* Sr2Hf2Ta2O11 [P-1]: HSE06 hybrid DFT computed lowest direct bandgap 5.38 eV, mass density 8.23 g/cm³
* K2PdAs2 [Cmcm]: HSE06 hybrid DFT computed lowest direct bandgap 1.59 eV
* CsAuICl2 [I4/mmm]: HSE06 hybrid DFT computed lowest direct bandgap 1.53 eV
* CaZnNCl [P-3m1]: HSE06 hybrid DFT computed lowest direct bandgap 2.59 eV, mass density 3.49 g/cm³
* TlClO3 [R3m]: HSE06 hybrid DFT computed lowest direct bandgap 5.66 eV, computed fundamental gap including spin–orbit effects 5.41 eV
* SnF3 [R-3]: HSE06 hybrid DFT computed lowest direct bandgap 4.71 eV
* Ca3SbN [Pm-3m]: HSE06 hybrid DFT computed lowest direct bandgap 1.09 eV
* Cs3Na2Cl5 [P4/mmm]: HSE06 hybrid DFT computed lowest direct bandgap 5.84 eV
* Cs2TlAgF6 [Fm-3m]: HSE06 hybrid DFT computed lowest direct bandgap 2.39 eV
* MgH3SCl3 [Pm]: r2SCAN meta-GGA computed lowest direct bandgap 5.11 eV
* Y6MoO12 [R-3]: HSE06 hybrid DFT computed lowest direct bandgap 3.72 eV
* NaSH [P2_1/m]: HSE06 hybrid DFT computed lowest direct bandgap 4.52 eV
* NaSrBi [P-62m]: HSEsol computed lowest direct bandgap 0.79 eV, mass density 5.43 g/cm³, E_compound − E_competing phases -70 meV atom⁻¹
* KSnCl3 [R3c]: HSE06 hybrid DFT computed lowest direct bandgap 2.86 eV
* M-type LuTaO4: r2SCANh computed lowest direct bandgap 5.68 eV, mass density 9.87 g/cm³, E_compound − E_competing phases -61 meV atom⁻¹ [experiment: LuTaO4 (phase not stated): density = 9.75 g/cm³]
* YAgS2 [R-3m]: HSE06 hybrid DFT computed lowest direct bandgap 3.27 eV
* CsPbBr3 [P6_3/mmc]: HSE06 hybrid DFT computed lowest direct bandgap 3.77 eV
* paraelectric SbSI [Pnma]: r2SCAN+rVV10 computed lowest direct bandgap 1.96 eV [experiment: smallest direct gap = 1.88 eV (paraelectric, along c, 298 K, E parallel to c, absorption edge)]
* Li2BePCl [P4/nmm]: HSE06 hybrid DFT computed lowest direct bandgap 2.20 eV
* LiCaBi [Pnma]: HSE06 hybrid DFT computed lowest direct bandgap 1.04 eV
* La2MnAlO6 [C2/m]: r2SCAN+U computed lowest direct bandgap 1.89 eV
* Cs6OSe2 [Fm-3m]: HSE06 hybrid DFT computed lowest direct bandgap 2.84 eV
* Na3Cu(PO4)2 [C2/m]: r2SCAN meta-GGA computed lowest direct bandgap 0.88 eV
* HgAt [I4/mmm]: HSE06 hybrid DFT computed lowest direct bandgap 1.88 eV
* TmO(OH) [Pmn2_1]: HSE06 hybrid DFT (remark: 4f levels left out) computed lowest direct bandgap 6.44 eV
* palmierite-type Ba3Nb2O8 [R-3m]: HSE06 hybrid DFT computed lowest direct bandgap 6.22 eV
* Cs2TeO3 [P321]: HSE06 hybrid DFT computed lowest direct bandgap 4.86 eV
* NaN3 [R-3m]: HSE06 hybrid DFT computed lowest direct bandgap 5.92 eV, mass density 1.81 g/cm³, E_compound − E_competing phases -4 meV atom⁻¹ [experiment: density = 1.846 g/cm³ (hexagonal, 293 K)]
* KBaMg3As3 [P4/nmm]: HSE06 hybrid DFT computed lowest direct bandgap 1.63 eV
* defect chalcopyrite HgIn2Se4: HSE06 hybrid DFT computed lowest direct bandgap 1.45 eV [experiment: band gap = 1.45 eV]
* Tl2FeAlO4 [I-4]: r2SCAN+rVV10 computed lowest direct bandgap 2.36 eV
* Tl3VO4 [Imm2]: HSE06 hybrid DFT computed lowest direct bandgap 3.58 eV